LiSb3O8 (P21/c) was studied in DD-r²SCANH with spin-orbit coupling, where its calculated band gap equals 4.21 eV.

Within r2SCAN meta-GGA, Mg3ZnO4 (I4/mmm) (remark: or more) is found to have a hole mass in the heaviest direction of 50 mₑ.

ZnO (zinc(II) oxide) (P = 4 GPa) was studied in DFT-LDA, where its volume equals 11.2 Å³ per atom. Experiment gives ZnO (P63mc) at ambient pressure a volume of 11.80 Å³/atom (diffraction).

A two-dimensional crystal of monoclinic ordered MoS₁.₅Se₀.₅ (C2/m, #12) (number of layers: 2) was studied in PET-OMat-S+D3(BJ) (machine-learned potential), where its cleavage energy equals 0.52 J/m².

monoclinic ScAlO₃ (scandium aluminate) (Cm, #8) was studied in MACE-MPA-0 (machine-learned potential), where its lowest optical phonon at the zone centre (negative if imaginary) equals 108.4 cm⁻¹.

Within HSE06 hybrid DFT, monoclinic cesium cadmium aluminum telluride (CsCd₃AlTe₅) (Cm, #8) is found to have a calculated least direct gap of 1.46 eV.

Within r2SCAN meta-GGA, rhombohedral barium lutetium tungsten oxide (Ba₆Lu₂W₃O₁₈) (R3̄m, #166) is found to have a density of 7.91 g/cm³, an energy above competing phases of -29 meV/atom and a cohesive energy of 6.45 eV/atom.

Within r2SCAN meta-GGA, rhombohedral lithium calcium lead oxide (Li₆CaPb₂O₆) (R3̄, #148) is found to have an energy of formation of -1.83 eV per atom.

Within r2SCAN meta-GGA, hexagonal yttrium nickel silicide (YNiSi) (P6̄m2, #187) is found to have a net moment of 0.00 μB per atom.

Within r2SCAN meta-GGA, LaNi2Al3 (P6/mmm) is found to have a net moment of 0.00 μB per atom.

Within r²SCAN+U+rVV10, trigonal Ca₂Mn₂AsBr₅ (P3̄m1, #164) is found to have a net moment of 0.00 μB per atom.

monoclinic sodium technetium palladium arsenide (Na₃Tc₂PdAs₃) (P2₁/m, #11) was studied in r2SCAN meta-GGA, where its volume equals 19.4 Å³ per atom.

Within r2SCAN meta-GGA, tetragonal ScClF₂ (P4/mmm, #123) is found to have an electronic permittivity of 2.60, a lowest optical vibration of 79 cm⁻¹, a highest vibration at Γ, with the longitudinal shift of 625 cm⁻¹, a largest principal refractive index of 1.77 and a largest principal Born charge of Sc of 4.65 e.

Within DFT (PBEsol), tetragonal intermetallic SrPt₂Al₂ (I4/mmm, #139) is found to have a volume of 19.5 Å³ per atom.

NaAlSi (P4/nmm) (at 2 GPa) was studied in DFT-LDA, where its calculated band gap equals 0.00 eV. Experiment gives NaAlSi (P4/nmm) at ambient pressure a band gap of 0 eV (a metal, no gap).

Within r²SCAN+rVV10, tetragonal ZnSnSb₂ (zinc tin antimonide) (I4̄2d, #122) is found to have a density of 5.71 g/cm³, an energy above competing phases of -47 meV/atom and a cohesive energy of 2.74 eV/atom. As measured, it has a density of 5.752 g/cm³ (chalcopyrite, X-ray).

tetragonal Ac₂Fe₂O₃Se₂ (I4/mmm, #139) was studied in r2SCAN meta-GGA, where its density equals 7.76 g/cm³, its energy above competing phases equals 26 meV/atom and its cohesive energy equals 5.59 eV/atom.

Within r2SCAN meta-GGA, rhombohedral sodium lanthanum telluride (NaLaTe₂) (R3̄m, #166) is found to have a calculated band gap of 1.86 eV.

cubic potassium bismuthide (Fm3̄m, #225) (fixed K₃Sb cell) was studied in DFT (PBEsol), where its mean electron mass equals 0.07 electron masses.

cubic PbF₂ (lead(II) fluoride) (Fm3̄m, #225) was studied in r²SCAN+rVV10, where its Poisson's ratio (Hill average) equals 0.363, its longitudinal speed of sound in a polycrystal equals 3.788 km/s, its transverse speed of sound in a polycrystal equals 1.755 km/s and its elastic Debye temperature equals 228.6 K. Measurements on it find a Poisson's ratio of 0.333 (fluorite, 300 K, Hill average of single-crystal elastic constants, ultrasonic pulse), a longitudinal speed of sound of 3.43 km/s (fluorite, polycrystal), a transverse speed of sound of 1.717 km/s (fluorite, 300 K, Hill average of single-crystal elastic constants, ultrasonic pulse) and a Debye temperature of 218 K (β).

rhombohedral lithium zinc molybdenum nitride (Li₂Zn₃Mo₄N₈) (R3̄m, #166) was studied in DFT (PBEsol), where its energy of formation equals -0.52 eV per atom.

tetragonal RbNaSiF₆ (P4₂/mmc, #131) was studied in r2SCAN meta-GGA, where its electronic permittivity by r2SCAN equals 1.82.

Within r2SCAN meta-GGA, cubic intermetallic LuRu₂ (Fd3̄m, #227) is found to have a shear modulus of 40 GPa and a Young's modulus of 113 GPa.

Within the Bethe-Salpeter equation (on r²SCAN's bands), Ruddlesden-Popper Ba2ZrO4 (I4/mmm) is found to have a binding energy of the lowest singlet exciton by the Bethe-Salpeter equation of 0.472 eV, a height of the first bright exciton above the lowest singlet of 242 meV, a total oscillator strength of the first bright exciton of 0.91 per nm³ and a height of the lowest singlet exciton above the lowest triplet of 6.7 meV.

hexagonal praseodymium platinum arsenide (PrPtAs) (P6₃/mmc, #194) was studied in r²SCAN+rVV10 (remark: 4f moments left out), where its net moment equals 0.00 μB per atom.

Within r²SCAN+rVV10, orthorhombic lead(II,IV) oxide is found to have a density of 8.99 g/cm³, an energy above competing phases of -12 meV/atom and a cohesive energy of 4.16 eV/atom. As measured, Pb3O4 (minium, P42/mbc) has a density of 8.79 g/cm³. As measured, Pb3O4 (tetragonal, P42/mbc) has a cohesive energy of 3.3927 eV per atom (0 K).

Within HSE06 hybrid DFT, Y2Hf2O7 (Cmmm) is found to have a net moment of 0.00 μB per atom.

Within rev-vdW-DF2, PbFCl-type BaFI is found to have a volume of 29.0 Å³ per atom. Experiment gives it a volume of 28.74 Å³/atom (diffraction).

Within r2SCAN meta-GGA, LiBaSn3 (Pnma) is found to have an energy of formation of -0.52 eV per atom.

Within revPBE, rock-salt NbC (Fm-3m) (-0.8% biaxial strain in the (001) plane) is found to have a volume of 11.2 Å³ per atom. In experiments on unstrained NbC (Fm-3m), the volume is 11.16 Å³/atom (diffraction).

trigonal magnesium beryllium nitride (MgBe₂N₂) (P3̄m1, #164) (uniaxial strain ε = +0.5% along [0001]) was studied in DFT (PBEsol), where its lowest optical phonon at the zone centre (negative if imaginary) equals 318.9 cm⁻¹, its mean lattice thermal conductivity at 300 K equals 39.72 W/(m K), its lattice thermal conductivity across the c axis at 300 K equals 46.06 W/(m K), its lattice thermal conductivity along the c axis at 300 K equals 27.05 W/(m K) and its mean lattice thermal conductivity at 300 K with a single isotope of each element equals 41.63 W/(m K).

Within PBEsol's harmonic phonons, and in part a learned potential's expansion of a structure that it relaxed and DFT didn't, orthorhombic Li₃VO₄ (lithium orthovanadate) (Pmn2₁, #31) is found to have a zero-point shift of the gap of -945 meV, a shift of the gap at 300 K from the static crystal's of -1138 meV and a change of the gap with temperature near 300 K of -1.109 meV/K.